First-principles data

* LaYBi2 in P4/mmm, no. 123: DFT (LDA) formation energy from the elements -1.0 eV/atom
* Sn2(BF4)F3 in C2/m, no. 12, spin-paired calculation: r2SCAN+rVV10 formation energy from the elements -2.7 eV/atom
* CoUI6 in P-1, no. 2: r2SCAN+U+rVV10 formation energy from the elements -0.8 eV/atom
* LaBiO2S in P21/m, no. 11: DFT (r2SCAN) formation energy from the elements -2.2 eV/atom
* Ir2Rh4Al3Ga3 in Pmmm, 2 + 2 superlattice: PET-OMat-S (machine-learned potential) formation energy from the elements -0.8 eV/atom
* Li5Ni2(PO4)3 in P21/m: r2SCAN+U formation energy from the elements -2.3 eV/atom
* Bi6ZrO12 in R-3, no. 148: DFT (r2SCAN) formation energy from the elements -1.5 eV/atom
* BeCu2I4 in I-42m: DFT-PBEsol formation energy from the elements -0.5 eV/atom
* Rb2PdHg2Cl8 in C2/m, no. 12: SevenNet-l3i5 (machine-learned potential) formation energy from the elements -1.1 eV/atom
* Rb2Zn5Sb4 in Cmcm, no. 63: hybrid DFT (HSE06) formation energy from the elements -0.3 eV/atom
* Ti2W2C3 in C2/m, no. 12: hybrid DFT (HSE06) formation energy from the elements -0.6 eV/atom
* Cd3Hg5Te8 in R3m: BEEF-vdW (remark: doubtful: it includes the strain energy of another functional's geometry) formation energy from the elements -0.2 eV/atom
* Ta4VMo3 in Pmmm, no. 47: DFT (r2SCAN) formation energy from the elements -0.2 eV/atom
* Cu2ZnSiS4 in Ama2: DFT-PBEsol formation energy from the elements -0.6 eV/atom
* La3Zn22 in I41/amd, no. 141: r2SCAN+rVV10 formation energy from the elements -0.3 eV/atom; vs observed: formation enthalpy = -647.4 kJ/mol (powder, 298 K, solution calorimetry in liquid tin)
* Ru2CrSb in Fm-3m, no. 225: DFT (r2SCAN) formation energy from the elements -0.1 eV/atom
* C12H9BrN2O2S in P-1, no. 2: r2SCAN+rVV10 formation energy from the elements -0.1 eV/atom
* Ba2SrZrAl2O9 in P-3m1, no. 164: MACE-MPA-0 (machine-learned potential) formation energy from the elements -2.9 eV/atom
* PtSi3C3Sn in Pm, no. 6: hybrid DFT (HSE06) formation energy from the elements 0.2 eV/atom
* CaPuIrO6 in P-31c, no. 163: DFT (r2SCAN) formation energy from the elements -2.2 eV/atom
* NaCuS in P63/mmc, no. 194: BLYP (remark: doubtful: it includes the strain energy of another functional's geometry) formation energy from the elements -0.8 eV/atom
* BaLa2ZnO5 in I4/mcm, no. 140: B3LYP formation energy from the elements -3.0 eV/atom
* BaZnS2O8 in R-3, no. 148: DFT-PBEsol formation energy from the elements -1.9 eV/atom
* ordered Mg0.2Hg0.6Zn0.2Te in R3m, no. 160: PET-OMAD-S (machine-learned potential) formation energy from the elements -0.3 eV/atom
* AgTe5 in Cmcm, no. 63: r2SCAN+rVV10 formation energy from the elements 0.0 eV/atom
* AgCdInSe3 in Cm, no. 8: DFT (r2SCAN) formation energy from the elements -0.6 eV/atom
* Ba3Pd8Bi in R3m, no. 160: DFT (r2SCAN) formation energy from the elements -0.5 eV/atom
* PmYU2P4 in P2/m, no. 10: DFT (r2SCAN) formation energy from the elements -1.6 eV/atom
* NbTe3 in Cmcm, no. 63: optB86b-vdW formation energy from the elements -0.4 eV/atom
* SrCaFeNbO6 in F-43m, no. 216: r2SCAN+U formation energy from the elements -2.9 eV/atom
* RuIr2 in Immm: DFT (r2SCAN) formation energy from the elements 0.0 eV/atom
* YTaO4 in P21/c, no. 14: DFT (r2SCAN) formation energy from the elements -3.5 eV/atom; vs observed: YTaO4 (M' monoclinic, P2/c): formation enthalpy = -2067 kJ/mol (powder, 298 K, oxide melt solution calorimetry with literature oxide enthalpies)